First-principles data

Task: estimate the PBEsol result for Lu1 Ni4 Sn1 (F-43m, No. 216).
Answer: volume 14 Å³/atom
Experimentally, it has a volume of 14.18 Å³/atom (diffraction).

Task: estimate the r²SCAN result for Rh4 Sc1 Zn3 (Im-3m, No. 229).
Answer: volume 14 Å³/atom